Simulation summary

Co2B [Fddd] by GGA-PBEsol => electrical resistivity at 300 K 27 μΩ cm [measured: Co2B (I4/mcm): resistivity = 33 μΩ cm (298 K)]
cubic NdRh3C [Pm-3m] by r2SCAN meta-GGA => electrical resistivity at 300 K 23 μΩ cm
rhombohedral Au5Sn [R32] by PBEsol+SOC => electrical resistivity at 300 K 16 μΩ cm
orthorhombic RhCuGa2 [Cmme] by GGA-PBEsol => electrical resistivity at 300 K 27 μΩ cm
Hf4SiP [I422] by GGA-PBEsol => electrical resistivity at 300 K 19 μΩ cm
MoP2 [Cmc21] by r2SCAN meta-GGA => electrical resistivity at 300 K 40 μΩ cm [measured: resistivity = 25.78 μΩ cm (orthorhombic Cmc21, single crystal, 300 K, four-probe resistivity)]
V3B4 [Immm] by GGA-PBEsol => electrical resistivity at 300 K 9 μΩ cm